DFT results

According to PBEsol, Hf2O8SiTi (No. 119) has a mean linear thermal expansivity at room temperature of 2.536 ppm/°C, an average Grüneisen parameter at room temperature of 0.642, a heat capacity at constant pressure (300 K) of 214.1 J/(mol K) and a standard entropy at 298.15 K of 212.9 J/(mol K).
According to PBEsol, Cu2LaSi2 (No. 69) has a mean linear thermal expansivity at room temperature of 10.84 ppm/°C, an average Grüneisen parameter at room temperature of 1.679, a heat capacity at constant pressure (300 K) of 116.85 J/(mol K) and a standard entropy at 298.15 K of 149.45 J/(mol K).
At the PBEsol level, rock-salt CsBr (Fm-3m) shows a mean linear thermal expansivity at room temperature of 37.76 ppm/°C, an average Grüneisen parameter at room temperature of 1.617, a heat capacity at constant pressure (300 K) of 52.26 J/(mol K) and a standard entropy at 298.15 K of 116.90 J/(mol K). Measurements on CsBr (CsCl structure, Pm-3m) find a Grüneisen parameter of 1.956 (300 K). Measurements on CsBr (Pm-3m) find a linear thermal expansion coefficient of 47.9 10⁻⁶/K (293 to 323 K), a heat capacity of 51.8 J/(mol K) (298 K) and a standard entropy of 113.1 J/(mol K) (298 K).
According to PET-OMAD-S (machine-learned potential), LaP4Y3 (No. 221) has a mean linear thermal expansivity at room temperature of 4.441 ppm/°C, an average Grüneisen parameter at room temperature of 0.706, a heat capacity at constant pressure (300 K) of 186.72 J/(mol K) and a standard entropy at 298.15 K of 250.56 J/(mol K).
According to PBEsol, B2 LiTl has a mean linear thermal expansivity at room temperature of 34.75 ppm/°C, an average Grüneisen parameter at room temperature of 1.740, a heat capacity at constant pressure (300 K) of 49.62 J/(mol K) and a standard entropy at 298.15 K of 82.68 J/(mol K).
At the PBEsol level, Ge4Mg3Sr5 (No. 215) shows a mean linear thermal expansivity at room temperature of 17.62 ppm/°C, an average Grüneisen parameter at room temperature of 1.393, a heat capacity at constant pressure (300 K) of 295.4 J/(mol K), a standard entropy at 298.15 K of 474.1 J/(mol K) and a birefringence (n_e − n_o) of 0.000.
According to PBEsol, galena (PbS) (Fm-3m) has a mean linear thermal expansivity at room temperature of 19.78 ppm/°C, an average Grüneisen parameter at room temperature of 2.302, a heat capacity at constant pressure (300 K) of 50.32 J/(mol K) and a standard entropy at 298.15 K of 89.58 J/(mol K). As measured, it has a linear thermal expansion coefficient of 20.3 10⁻⁶/K (300 K), a Grüneisen parameter of 1.94 (derived from expansion, compressibility and heat capacity), a heat capacity of 11.83 cal/(mol K) (298 K) and a standard entropy of 91.3 J/(mol K) (cubic, 298 K).
According to r2SCAN, delafossite AgAlO2 (No. 166) has a mean linear thermal expansivity at room temperature of 6.730 ppm/°C, an average Grüneisen parameter at room temperature of 1.274, a heat capacity at constant pressure (300 K) of 73.32 J/(mol K) and a standard entropy at 298.15 K of 69.84 J/(mol K).
At the r2SCAN level, AlB2-type YB2 (P6/mmm) shows a mean linear thermal expansivity at room temperature of 6.455 ppm/°C, an average Grüneisen parameter at room temperature of 1.300, a heat capacity at constant pressure (300 K) of 54.99 J/(mol K) and a standard entropy at 298.15 K of 46.41 J/(mol K). Experimentally, it has a linear thermal expansion coefficient of 9.4 10⁻⁶/K (in the basal plane, 300 to 900 K).
According to r2SCAN, AsO8VY2 (No. 119) has a mean linear thermal expansivity at room temperature of 3.842 ppm/°C, an average Grüneisen parameter at room temperature of 0.691, a heat capacity at constant pressure (300 K) of 220.7 J/(mol K) and a standard entropy at 298.15 K of 223.9 J/(mol K).
According to PBEsol, Al6As5N (No. 157) has a mean linear thermal expansivity at room temperature of 3.752 ppm/°C, an average Grüneisen parameter at room temperature of 0.543, a heat capacity at constant pressure (300 K) of 255.6 J/(mol K) and a standard entropy at 298.15 K of 303.2 J/(mol K).
At the PBEsol level, rutile-type O2Zr shows a mean linear thermal expansivity at room temperature of 2.714 ppm/°C, an average Grüneisen parameter at room temperature of 0.664, a heat capacity at constant pressure (300 K) of 58.29 J/(mol K) and a standard entropy at 298.15 K of 57.39 J/(mol K). Experimentally, O2Zr (baddeleyite, P21/c) has a heat capacity of 56.1 J/(mol K) (298 K) and a standard entropy of 50.4 J/(mol K). Experimentally, O2Zr (phase not stated) has a linear thermal expansion coefficient of 10 10⁻⁶/K (293 to 1273 K).